- AuRhO₂ (R-3m, No. 166): HSE06 theoretical least direct gap 2.55 eV
- GaN, uniaxially strained by -1% along [0001]: PBE volume 12 Å³ per atom [measured: unstrained GaN (P63mc): volume 11.52 Å³/atom (diffraction)]
- TaVO₄ (I4₁md, No. 109): r2SCAN+U largest atomic moment 1.54 μB, magnetisation 0.35 T, lead of parallel spins over the best other order 6 meV per magnetic atom
- Nb₂CBr₂ (P-3m1, No. 164): rev-vdW-DF2 density 6.40 g/cm³, energy above competing phases 1 meV/atom, states at Fermi level 0.28 per eV per atom